Formula & Symmetry & System & Functional & Remark & Result & experiment \\
\hline
Hf2Ni9Al & P4/mmm & - & r²SCAN & - & formation energy -0.46 eV per atom & - \\
tetragonal Br4 Cr1 Cs2 Hg2 & I4/mmm, no. 139 & - & r²SCAN & - & lattice constant a 8.227 Å; lattice constant c 9.292 Å & - \\
GaAl3O6 & P-1 & O vacancy, site 2i at 0.12 0.83 0.67 & r²SCAN with HSE06 band edges & further charges may be stable & zero phonon line (electron capture at charge +2) 2.92 eV; relaxation energy (electron capture at charge +2) 2.43 eV; mean phonon energy (electron capture at charge +2) 26 meV; lower bound on the Huang Rhys factor (electron capture at charge +2) 95.0; classical barrier to nonradiative capture (electron capture at charge +2) 0.02 eV & - \\
monoclinic C$_{6}$H$_{15}$NO$_{8}$ & P2$_{1}$, no. 4 & - & r²SCAN+rVV10 & - & energy above hull 132 meV/atom; cohesive energy 4.35 eV/atom; density 1.60 g/cm³ & - \\
rhombohedral Ce1 Cs3 Se8 Y3 & R$\bar{3}$m, no. 166 & - & r²SCAN+rVV10 shifted to the HSE06 gap & - & calculated onset above band gap 0.35 eV; onset of direct absorption at 10 per μm 2.58 eV; direct absorption at 589 nm 0.12 per μm; efficiency of an ideal solar cell 0.5 μm thick by direct absorption 14.7 % & - \\
Sc2AsS & P63/mmc & - & PBEsol & - & lowest optical phonon at the zone centre (negative if imaginary) 89.07 cm⁻¹; resistivity from phonons at 300 K (in the basal plane) 18.75 μΩ cm; resistivity from phonons at 300 K (along c) 39.26 μΩ cm; electron-phonon coupling constant λ 0.262; electrons' mean free path at 300 K 7.645 nm & - \\
(103) tetragonal Ba3 Bi2 O7 surface & I4/mmm, no. 139 & terminated by half a layer of O, with Ba beneath & r²SCAN & - & surface energy 0.71 J/m² & - \\
triclinic Au3 Ni2 Pd6 & P$\bar{1}$, no. 2 & - & r²SCAN & - & plasma frequency 4.33 eV; rms Fermi velocity 4.31 ×10⁵ m/s; resistivity times mean free path 14.4 ×10⁻¹⁶ Ω m²; lowest plasma frequency 3.90 eV; highest plasma frequency 4.75 eV; resistivity times mean free path along best axis 12.0 ×10⁻¹⁶ Ω m² & - \\
orthorhombic Ag1 S3 Ta1 & Cmcm, no. 63 & Ag-site Pm (Pm$_{Ag}$), in the growth that favours it most & r²SCAN with HSE06 band edges & further charges may be stable & formation energy with Fermi level in mid gap 1.87 eV & - \\
hexagonal C2 Ga1 Hf4 P1 & P$\bar{6}$m2, no. 187 & - & TM & - & formation energy -1.03 eV per atom & - \\
cubic Ag2 Al1 Li1 & Fm$\bar{3}$m, no. 225 & - & r²SCAN & - & volume 15.5 Å³ per atom & volume 15.74 Å³/atom (diffraction) \\
amorphous Zr57Ta27Al16 oxide & - & - & r²SCAN+rVV10 & a learned potential made the glass; this method failed its lab check; its conductivities tend to be low & Allen-Feldman thermal conductivity (600 K) 1.10 W/(m K) & - \\
monoclinic Cu2 La3 Sn4 & C2/m, no. 12 & - & PBEsol & - & density of states within about 0.2 eV of the Fermi level 0.426 states/eV per atom & - \\
SiAsSe glass (atomic ratio Si:As:Se = 40:24:36) & - & - & r²SCAN with HSE06's shift & a learned potential made the glass; this method failed a lab check: Tauc gap, between like materials & calculated Tauc gap 1.738 eV & - \\
La3Mo4O16F & P-1 & - & r²SCAN & - & field gradient Vzz (F) -3.58 ×10²¹ V/m²; field gradient's asymmetry (F) 0.71 & - \\
Sc2PtCu2 & I4/mmm & -2.4% uniaxial strain along [110] & r²SCAN & - & lattice constant a 3.287 Å; lattice constant c 14.67 Å; density 8.641 g/cm³; mean distance to the nearest neighbour 2.655 Å; shortest distance from Pt to its first shell of neighbours 2.785 Å; longest distance from Pt to its first shell of neighbours 3.287 Å & - \\